Computed values

r2SCAN+rVV10 predicts that RaThF6 [#148] has a ρ_calc of 7.56 g/cm^3, a formation energy with respect to competing phases of 17 meV per atom and a cohesive energy of 5.97 eV per atom.
HSE06+D3 predicts that KSb4F13 [I4/m] has a calculated bandgap energy of 6.1 eV.
PBE predicts that SrCrO4 [#141] has an average volume per atom of 16 Å³ per atom. Experimentally, SrCrO4 (P21/c) has a volume of 14.26 Å³/atom (diffraction).
PBEsol on HSE06 bands with spin–orbit coupling predicts that argutite (GeO2) has a mean mobility of electrons over crystal directions at room temperature of 392.5 cm²/Vs, an electron mobility perpendicular to the c axis at room temperature of 344.5 cm²/Vs, a 300 K electron mobility along the crystallographic c-axis of 488.5 cm²/Vs, an electron mobility at room temperature averaged over directions in the strained plane of 344.5 cm²/Vs and an out-of-plane component of the electron mobility μn under in-plane strain (300 K) of 488.5 cm²/Vs.